First-principles data

compound; space group; system; functional; remark; result; experimental value
LaRh2Sn; R-3m; -; DFT-r2SCAN; -; "La 5d PDOS per atom integrated over occupied states 2.0; band center ε_5d − E_F of occupied La states -2.50 eV; La 4f PDOS per atom integrated over occupied states 0.2; band center ε_4f − E_F of occupied La states -1.81 eV; Rh 4d PDOS per atom integrated over occupied states 8.5; band center ε_4d − E_F of occupied Rh states -2.22 eV"; -
Pt2Ba6PI3; C2/m; -; r²SCAN+rVV10; -; "average QTAIM charge of Ba 1.29 e; average QTAIM charge of Pt -1.67 e; average QTAIM charge of P -1.86 e; average QTAIM charge of I -0.84 e"; -
CuCaBa2Sb2F14; C2/c; -; r²SCAN+U; -; μ_0M 0.038 T; -
carbon dioxide phase III; -; -; DFT (LDA); -; calculated minimum direct energy gap 7.156 eV; -
GaAl7Te12; Pm; -; r²SCAN+rVV10; -; calculated band gap 0.95 eV; -
ZnCu3Pt2; Cmmm; -; DFT-r2SCAN; -; "unscreened Drude plasma frequency ħω_p 6.14 eV; lowest principal unscreened plasma frequency 5.98 eV; plasmonic quality factor −ε_1/ε_2 at 633 nm 0.41; α_s (opaque sample) 34 %; luminous transmittance of a 10 nm thick film 24 %; hyperbolic bandwidth 0.00 eV"; -
VTaB; Pnma; -; DFT-r2SCAN; -; "C_abs/V of a small sphere in water (400–700 nm) 12 μm²/μm³; C_abs/V of a small sphere in water (700–1350 nm) 4.7 μm²/μm³"; -
C22H18Cr2HgO10; P-1; -; r²SCAN+rVV10; -; volume 10.5 Å^3/atom; -
scandium tellurate; P42/mnm; Te vacancy defect; r²SCAN with HSE06 band edges; -; "number of unpaired electrons (q = +4) 0.00; number of unpaired electrons (q = +3) 1; number of unpaired electrons (q = +1) 1; number of unpaired electrons (q = 0) 0.00; number of unpaired electrons (q = -1) 1; number of unpaired electrons (q = -2) 0.00"; -
ZnCd4Te5; R3m; Sm at the Cd position, 3a site at x = 0, y = 0, z = 0, growth conditions giving the lowest defect formation energy; r²SCAN+rVV10 with HSE06 band edges; -; formation energy for E_F in the middle of the band gap 1.07 eV; -
C6H5NO3; P21/m; -; HSE06+D3; -; calculated band gap 3.92 eV; -
Zn11MnZr; C2/m; -; DFT-r2SCAN; -; "Zr 4d PDOS per atom integrated over occupied states 3.8; band center ε_4d − E_F of occupied Zr states -1.94 eV; Mn 3d PDOS per atom integrated over occupied states 5.9; band center ε_3d − E_F of occupied Mn states -3.04 eV; Zn 3d PDOS per atom integrated over occupied states 10; band center ε_3d − E_F of occupied Zn states -7.88 eV"; -
Pd3CaO4; Pm-3n; -; Meep, on r²SCAN; -; "ER of the wire-grid polarizer (WGP) at 193 nm 25.7 dB; WGP transmission T (λ = 193 nm) 28 %"; -
ScLa3Ge3; C2; -; DFT-r2SCAN; -; "density ρ 5.91 g/cc; energy relative to the most stable decomposition products 85 meV per atom; cohesive energy of the solid 4.81 eV atom⁻¹; density of states at the Fermi level 0.04 per eV per atom"; -
hafnium indium carbide MAX phase; -; -; DFT-r2SCAN; -; volume 17.6 Å^3/atom; -
Sn6As2Se3S; C2/m; -; r²SCAN+rVV10; -; "unscreened Drude plasma frequency ħω_p 4.08 eV; lowest principal unscreened plasma frequency 3.49 eV; lowest bulk plasmon energy 15.89 eV; α_s (opaque sample) 39 %; luminous transmittance of a 10 nm thick film 8 %; hyperbolic bandwidth 0.00 eV"; -
Pd3Ir; Pm-3m; -; rMS-RPBEl; -; calculated band gap 0.00 eV; -
Au5AgBa6; Immm; -; DFT-r2SCAN; -; formation energy -0.67 eV atom⁻¹; -
IrCoV6; Pm-3; -; DFT-r2SCAN; -; "volume dependence of the magnetic moment, ∂ln m/∂ln V 9.70; bulk modulus 232 GPa"; -
CuMg2As2O8; P-1; -; DFT-r2SCAN; -; "minimum As–O interatomic distance 1.66 Å; minimum Cu–O interatomic distance 1.91 Å; minimum Mg–O interatomic distance 1.98 Å"; -
Co3CrSm2Si4; P-4m2; j: 0.62, double counting: fixed, bands: r2scan, kelvin: 600; r²SCAN+DMFT at 600 K with J = 0.62 eV and a fixed double counting; 4f levels left out; smaller of the magnetic-ion shares of the valence and conduction band edge states in DMFT, taken as 0 when no gap exists or a wide band sets it 0.00 %; -
CaThBr6; Pmma; holes; r²SCAN with spin–orbit coupling; -; "Seebeck coefficient S at T = 600 K and doping concentration 1e+18 cm⁻³ 619 μV K⁻¹; Seebeck coefficient S at T = 600 K and doping concentration 1e+19 cm⁻³ 421 μV K⁻¹; Seebeck coefficient S at T = 600 K and doping concentration 1e+20 cm⁻³ 227 μV K⁻¹; Seebeck coefficient S at T = 600 K and doping concentration 1e+21 cm⁻³ 67 μV K⁻¹"; -
CaCu2Sn; P63/mmc; -; DFT-r2SCAN; -; "Drude plasma energy ħΩ_p 5.19 eV; rms band velocity at the Fermi level 7.91 ×10⁵ m/s; ρλ 15.6 ×10⁻¹⁶ Ω m²; min. plasma freq. 3.04 eV; maximum Drude plasma frequency 5.98 eV; resistivity scaling figure of merit ρλ for the best axis 12.4 ×10⁻¹⁶ Ω m²"; -
Mn2CrV3P6O24; P1; -; r²SCAN+U; -; specific heat capacity at constant volume c_V (T = 298 K) 0.663 kJ/(kg K); -
AlGaN2; P3m1; -; DFT-r2SCAN; -; "high-frequency dielectric constant 4.76; ε_ion 4.20; refraction index 2.18; double refraction 0.031; reflectivity below the band gap 0.138; optical polarizability 5.79 Å³ per formula unit"; Al0.5Ga0.5N (alloy, P63mc): electronic permittivity = 4.4 (film, in the basal plane, infrared ellipsometry)
TlNaRb2Br4; P2/m; -; r²SCAN+rVV10; -; calculated band gap 3.83 eV; -
CoP3; Im-3; -; DFT-r2SCAN; -; "optical dielectric constant (real part, 633 nm) 25; imaginary dielectric function ε_2(633 nm) 4.0"; -
HgMgSi2P4; I-4; Hg vacancy defect, at the allowed chemical potentials that minimize its formation energy; r²SCAN with HSE06 band edges; further charges may be stable; "formation energy at the VBM for charge state +4 1.45 eV; formation energy at the VBM for charge state +2 1.95 eV; formation energy at the VBM for charge state 0 2.72 eV; formation energy at the VBM for charge state -1 3.19 eV; formation energy at the VBM for charge state -2 3.92 eV"; -
Mn2CoPt2Ni3; Amm2; -; PBEsol+DMFT; -; "largest paramagnetic-state d-shell local moment at long times 3.691 μB; maximum instantaneous local moment of a d shell 3.831 μB"; -
Ti3Zn2N; P4132; -; DFT-r2SCAN; -; "density ρ 6.02 g/cc; energy relative to the most stable decomposition products 48 meV per atom; cohesive energy of the solid 4.47 eV atom⁻¹; density of states at the Fermi level 0.74 per eV per atom"; -
Hf4C2BiSe; P-6m2; -; DFT-r2SCAN; -; "minimum Hf–C interatomic distance 2.30 Å; minimum Hf–Se interatomic distance 2.77 Å; minimum Hf–Bi interatomic distance 3.09 Å"; -
Al2RhNi; P3m1; -; DFT-PBEsol; -; volume 13.5 Å^3/atom; -